Computed values

Pb3Sc2O6 in I4/mmm
functional: MACE-MPA-0 (machine-learned potential)
remark: without LO-TO splitting
maximum zone-center phonon frequency (no LO-TO splitting): 566 cm^-1

WTaO5 in C2/c, #15
functional: r²SCAN+U
remark: has imaginary modes; without LO-TO splitting
maximum zone-center phonon frequency (no LO-TO splitting): 956 cm^-1

Cs5HBr4 in I4/mmm, #139
functional: PET-OMat-S (machine-learned potential)
remark: without LO-TO splitting
maximum zone-center phonon frequency (no LO-TO splitting): 468 cm^-1

Al2ZnW in I-4m2, #119
functional: r2SCAN meta-GGA
remark: without LO-TO splitting
maximum zone-center phonon frequency (no LO-TO splitting): 366 cm^-1

Co2AgTa in P4/mmm, #123
functional: PET-OMat-S (machine-learned potential)
remark: without LO-TO splitting
maximum zone-center phonon frequency (no LO-TO splitting): 237 cm^-1

AlCo2FeC in P4/mmm, #123, -2% (100) biaxial strain
functional: MACE-MPA-0 (machine-learned potential)
remark: without LO-TO splitting
maximum zone-center phonon frequency (no LO-TO splitting): 679 cm^-1

RhCdTlCl6 in P312, #149
functional: r2SCAN meta-GGA
remark: without LO-TO splitting
maximum zone-center phonon frequency (no LO-TO splitting): 309 cm^-1

SrYAgS3 in P21/m
functional: r2SCAN meta-GGA
remark: without LO-TO splitting
maximum zone-center phonon frequency (no LO-TO splitting): 293 cm^-1

Pb2V3HfC2 in P3m1, #156
functional: PET-OMAD-S (machine-learned potential)
remark: without LO-TO splitting
maximum zone-center phonon frequency (no LO-TO splitting): 649 cm^-1

MnY3O7 in C2221, #20
functional: r²SCAN+U
remark: without LO-TO splitting
maximum zone-center phonon frequency (no LO-TO splitting): 683 cm^-1

Ta2Nb2Ru in I4/mmm
functional: r2SCAN meta-GGA
remark: without LO-TO splitting
maximum zone-center phonon frequency (no LO-TO splitting): 257 cm^-1

Al15La3Si5O37 in Cc, #9
functional: DFT (PBEsol)
remark: doubtful: the cell isn't fully relaxed; without LO-TO splitting
maximum zone-center phonon frequency (no LO-TO splitting): 1032 cm^-1

Al6AgCo in R-3, #148
functional: HSE06 hybrid DFT
remark: without LO-TO splitting
maximum zone-center phonon frequency (no LO-TO splitting): 400 cm^-1

potassium fluoride in Fm-3m, #225
functional: LAK
remark: without LO-TO splitting
maximum zone-center phonon frequency (no LO-TO splitting): 216 cm^-1
observed: highest zone-centre phonon = 185.8 cm⁻¹

TbPO4 in I41/amd
functional: MS2
remark: without LO-TO splitting
maximum zone-center phonon frequency (no LO-TO splitting): 1048 cm^-1
observed: highest zone-centre phonon = 1049 cm⁻¹ (zircon, single crystal, 298 K, highest Raman-active mode, B1g internal; 11 of 12 expected Raman modes observed, polarized Raman)

SnSr2O2Se2 in C2/m, #12
functional: r2SCAN meta-GGA
remark: without LO-TO splitting
maximum zone-center phonon frequency (no LO-TO splitting): 582 cm^-1

K2PdH6 in Fm-3m
functional: SOGGA
remark: without LO-TO splitting
maximum zone-center phonon frequency (no LO-TO splitting): 1958 cm^-1

ZnKSO4F in C2/c, #15
functional: r2SCAN meta-GGA
remark: without LO-TO splitting
maximum zone-center phonon frequency (no LO-TO splitting): 1138 cm^-1

Tl3Cs2Br5 in C2/m, #12
functional: r²SCAN+rVV10
remark: has imaginary modes; without LO-TO splitting
maximum zone-center phonon frequency (no LO-TO splitting): 103 cm^-1

MgHfIrAl in F-43m
functional: r2SCAN meta-GGA
remark: without LO-TO splitting
maximum zone-center phonon frequency (no LO-TO splitting): 341 cm^-1

TaCs3O4 in P63mc, #186
functional: PBE0
remark: without LO-TO splitting
maximum zone-center phonon frequency (no LO-TO splitting): 845 cm^-1

VBa2O4 in I4/mmm, #139
functional: HSE03
remark: without LO-TO splitting
maximum zone-center phonon frequency (no LO-TO splitting): 585 cm^-1

Al3AuRh2Zr3 in P-62m, #189
functional: DFT (PBEsol)
remark: without LO-TO splitting
maximum zone-center phonon frequency (no LO-TO splitting): 332 cm^-1

ordered CdTe0.2Se0.8 in P3m1, #156
functional: r²SCAN+rVV10
remark: without LO-TO splitting
maximum zone-center phonon frequency (no LO-TO splitting): 201 cm^-1

rhombohedral Al4C3 in R-3m, +1.12% shear strain between [1-100] and [0001]
functional: DFT (PBEsol)
remark: without LO-TO splitting
maximum zone-center phonon frequency (no LO-TO splitting): 858 cm^-1
observed: Al4C3 (R-3m): highest zone-centre phonon = 864 cm⁻¹ (the highest of six Raman-active modes, at room temperature, by Raman spectroscopy, on a powder)

Ti4NO in P2/m, #10, same cell size and shape as Ti4CO
functional: DFT (PBEsol)
remark: without LO-TO splitting
maximum zone-center phonon frequency (no LO-TO splitting): 576 cm^-1

AlGa2PAs2 in I-4m2, #119, external pressure of 2 GPa
functional: DFT (PBEsol)
remark: without LO-TO splitting
maximum zone-center phonon frequency (no LO-TO splitting): 397 cm^-1

Cs3NaPb4 in Cmcm
functional: r2SCAN meta-GGA
remark: without LO-TO splitting
maximum zone-center phonon frequency (no LO-TO splitting): 189 cm^-1

Ba7ZrB6O18 in R-3, #148
functional: r2SCAN meta-GGA
remark: without LO-TO splitting
maximum zone-center phonon frequency (no LO-TO splitting): 1320 cm^-1

Hg2SnSiAs4 in I-4, -1% biaxial strain in the (001) plane
functional: PET-MAD-S 1.6 (machine-learned potential)
remark: without LO-TO splitting
maximum zone-center phonon frequency (no LO-TO splitting): 357 cm^-1

SnPtRuSc in I-4m2, #119
functional: DFT (PBEsol)
remark: without LO-TO splitting
maximum zone-center phonon frequency (no LO-TO splitting): 264 cm^-1

ordered Mg0.6Zn0.4Te in I-4m2, #119
functional: PET-MAD-S 1.6 (machine-learned potential)
remark: without LO-TO splitting
maximum zone-center phonon frequency (no LO-TO splitting): 306 cm^-1